Calculated properties

Within DFT-r2SCAN, potassium sodium rhodium oxide (K4Na5Rh2O9) in P-1 is found to have a volume of 15.1 Å³ per atom.

Within r²SCAN+rVV10, rubidium copper titanium sulfide (Rb2Cu2TiS4) in P42/mcm is found to have a volume of 22.5 Å³ per atom. Experiment gives it a volume of 22.95 Å³/atom (153 K, diffraction).

Within DFT-PBE, fcc Nd in Fm-3m (no spin) is found to have a volume of 35.5 Å³ per atom. In experiments on Nd (P63/mmc), the volume is 34.18 Å³/atom (diffraction).

Within DFT-r2SCAN, SnPoF6 in Fm-3m is found to have a volume of 23.1 Å³ per atom.